crystal & space group & system & theory & remark & atomic volume [Å³/atom] & observed \\
\hline
LaAu5F8 & I-4m2 & - & r2SCAN meta-GGA & - & 18.2 & - \\
Al5Cu2NiPt2 & Cm & - & r2SCAN meta-GGA & - & 14.3 & - \\
Ti2Ga2O7 & C2/m & - & r2SCAN meta-GGA & - & 11.8 & - \\
lead carbonate & R32 & - & GGA-PBEsol & - & 14.7 & PbCO3 (Pnma): volume 13.54 Å³/atom (diffraction) \\
SnNbTiHfB5 & P-6m2 & - & r2SCAN meta-GGA & - & 11.2 & - \\
Au2Sr2SSeF2 & P4mm & - & GGA-PBEsol & - & 18.6 & - \\
Pt2HfSSe5 & P3m1 & - & rev-vdW-DF2 & - & 21.9 & - \\
BaSr4Zn & P4/mmm & - & r2SCAN meta-GGA & - & 48.1 & - \\
Sn3Cu7Pd2 & Imm2 & - & MACE-MPA-0 (machine-learned potential) & - & 14.8 & - \\
FeCaF4 & C2/c & - & r2SCAN+U & - & 12.8 & - \\
Ga2ZnO2 & P2_1/c & - & r2SCAN+rVV10 & - & 14.1 & - \\
Co3InC & Pm-3m & - & r2SCAN meta-GGA & - & 11.2 & - \\
InLu3 & P6_3/mmc & - & r2SCAN meta-GGA & - & 26.4 & - \\
Ba3Mg2Cu2As4 & P-3m1 & - & HSE06 hybrid DFT & - & 26.0 & - \\
NbZrHf2S8 & P3m1 & P = 4 GPa & rev-vdW-DF2 & - & 19.6 & - \\
Re3Si4 & I4/mmm & - & SG4 & - & 13.0 & - \\
Zn5Hg3S5Se3 & P3m1 & +1.2% (0001) biaxial strain & PET-OMAD-S (machine-learned potential) & - & 22.9 & - \\
MgSiO3 & Pbcn & - & HSE06 hybrid DFT & - & 10.8 & volume 10.76 Å³/atom (298 K, diffraction) \\
Mg2SO & Cmmm & - & r2SCAN meta-GGA & - & 17.3 & - \\
Ga2Ni2Ba & I4/mmm & - & vdW-DF2 & - & 22.0 & - \\
GaAuTe2 & I-42m & - & r2SCANh & - & 32.4 & - \\
Sr2Ba3N2S2 & Cm & - & mBEEF & doubtful: it relaxed to a cell whose proportions differ from the given one's by over 8% & 29.1 & - \\
GdIBr2 & C2/m & - & r2SCAN+rVV10 & - & 38.3 & - \\
Be2MgSe3 & Cc & - & r2SCAN meta-GGA & - & 19.9 & - \\
Ru2ZrSc & Fm-3m & - & AM05 & - & 16.3 & - \\
Y3Ga2SnGe & Cm & - & WC & - & 22.8 & - \\
IrY6O12 & R-3 & under uniaxial strain of +4.5% in the [0001] direction & r2SCAN meta-GGA & - & 13.8 & - \\
K5HF4 & R-3m & - & PET-MAD-S 1.6 (machine-learned potential) & - & 19.4 & - \\
MgNa6O4 & P6_3mc & - & r2SCAN meta-GGA & - & 13.1 & - \\
SmBiW2O9 & Pnma & - & optB88-vdW & - & 14.3 & volume 14.09 Å³/atom (293 K, diffraction) \\
NiLaO4 & P-1 & under uniaxial strain of -1% in the [001] direction & HISS & - & 12.7 & - \\
IrRuCa2Si2 & P-4m2 & - & r2SCAN meta-GGA & - & 19.8 & - \\